| Compound | Space group | Theory | Result | experimental value |
|---|---|---|---|---|
| MgZrO₃ | R3̄ | first-order quasi-harmonic phonons in HSE06 (with r2SCAN's k-mesh correction) | orientationally averaged CLTE at room temperature calculated with HSE06 8.7 ppm/K; mean linear thermal expansion coefficient from 300 to 1000 K calculated with HSE06 10.27 ppm/K; Grüneisen γ (300 K, HSE06) 1.42; HSE06 thermal pressure coefficient at room temperature 3.88 MPa/K; HSE06 bulk modulus (Reuss average) at room temperature 146.6 GPa; HSE06 isobaric heat capacity at room temperature 96.5 J/(mol K) | - |
| LuAlO₃ perovskite | - | first-order quasi-harmonic phonons in HSE06 (with r2SCAN's k-mesh correction) | orientationally averaged CLTE at room temperature calculated with HSE06 7.2 ppm/K; mean linear thermal expansion coefficient from 300 to 1000 K calculated with HSE06 8.9 ppm/K; Grüneisen γ (300 K, HSE06) 1.53; HSE06 thermal pressure coefficient at room temperature 4.61 MPa/K; HSE06 bulk modulus (Reuss average) at room temperature 209.8 GPa; HSE06 isobaric heat capacity at room temperature 91.5 J/(mol K) | - |
| beta-FeP₄ | - | first-order quasi-harmonic phonons in HSE06 (with r2SCAN's k-mesh correction) | orientationally averaged CLTE at room temperature calculated with HSE06 5.8 ppm/K; mean linear thermal expansion coefficient from 300 to 1000 K calculated with HSE06 7.0 ppm/K; Grüneisen γ (300 K, HSE06) 1.09; HSE06 thermal pressure coefficient at room temperature 2.46 MPa/K; HSE06 bulk modulus (Reuss average) at room temperature 139.3 GPa; HSE06 isobaric heat capacity at room temperature 98.5 J/(mol K) | - |
| lime (CaO) | - | first-order quasi-harmonic phonons in HSE06 (with r2SCAN's k-mesh correction) | orientationally averaged CLTE at room temperature calculated with HSE06 12.0 ppm/K; mean linear thermal expansion coefficient from 300 to 1000 K calculated with HSE06 13.4 ppm/K; Grüneisen γ (300 K, HSE06) 1.60; HSE06 thermal pressure coefficient at room temperature 4.01 MPa/K; HSE06 bulk modulus (Reuss average) at room temperature 108.6 GPa; HSE06 isobaric heat capacity at room temperature 42.8 J/(mol K) | linear thermal expansion coefficient = 13 10⁻⁶/K (mean value up to 1200 C), Grüneisen parameter = 1.19, bulk modulus = 111 GPa (halite, static compression), heat capacity = 42.8 J/(mol K) |
| β-Ge3N4 | P63/m | first-order quasi-harmonic phonons in HSE06 (with r2SCAN's k-mesh correction) | orientationally averaged CLTE at room temperature calculated with HSE06 1.3 ppm/K; mean linear thermal expansion coefficient from 300 to 1000 K calculated with HSE06 2.7 ppm/K; Grüneisen γ (300 K, HSE06) 0.37; HSE06 thermal pressure coefficient at room temperature 0.80 MPa/K; HSE06 bulk modulus (Reuss average) at room temperature 198.4 GPa; HSE06 isobaric heat capacity at room temperature 114.1 J/(mol K) | bulk modulus = 218 GPa (β) |
| scheelite-type SrMoO₄ | - | first-order quasi-harmonic phonons in HSE06 (with r2SCAN's k-mesh correction) | orientationally averaged CLTE at room temperature calculated with HSE06 14.2 ppm/K; Grüneisen γ (300 K, HSE06) 1.31; HSE06 thermal pressure coefficient at room temperature 2.78 MPa/K; HSE06 bulk modulus (Reuss average) at room temperature 62.9 GPa; HSE06 isobaric heat capacity at room temperature 115.8 J/(mol K); mean atomic volume at room temperature from the HSE06 hybrid functional with lattice vibrations included 14.98 Å3/atom | linear thermal expansion coefficient = 11.5 10⁻⁶/K (powder, 298 to 1273 K, high-temperature X-ray diffraction), Grüneisen parameter = 0.995 (298 K, Hill average from single-crystal elastic constants, ultrasonic pulse), bulk modulus = 71 GPa (scheelite, powder, 300 K, high-pressure x-ray diffraction), heat capacity = 116.7 J/(mol K) (298.15 K, low-temperature calorimetry), volume = 14.59 Å³/atom (diffraction) |
| ZnAs | Pbca | first-order quasi-harmonic phonons in HSE06 (with r2SCAN's k-mesh correction) | orientationally averaged CLTE at room temperature calculated with HSE06 11.5 ppm/K; mean linear thermal expansion coefficient from 300 to 1000 K calculated with HSE06 12.0 ppm/K; Grüneisen γ (300 K, HSE06) 1.19; HSE06 thermal pressure coefficient at room temperature 2.37 MPa/K; HSE06 bulk modulus (Reuss average) at room temperature 66.5 GPa; HSE06 isobaric heat capacity at room temperature 48.0 J/(mol K) | - |
| rock-salt ScN | Fm3̄m | first-order quasi-harmonic phonons in HSE06 (with r2SCAN's k-mesh correction) | orientationally averaged CLTE at room temperature calculated with HSE06 7.8 ppm/K; mean linear thermal expansion coefficient from 300 to 1000 K calculated with HSE06 9.2 ppm/K; Grüneisen γ (300 K, HSE06) 1.81; HSE06 thermal pressure coefficient at room temperature 4.94 MPa/K; HSE06 bulk modulus (Reuss average) at room temperature 208.9 GPa; HSE06 isobaric heat capacity at room temperature 38.0 J/(mol K) | linear thermal expansion coefficient = 8.1 10⁻⁶/K (Debye-Scherrer X-ray diffraction), bulk modulus = 221 GPa (powder, synchrotron XRD in a diamond anvil cell to 53.9 GPa), heat capacity = 37 J/(mol K) |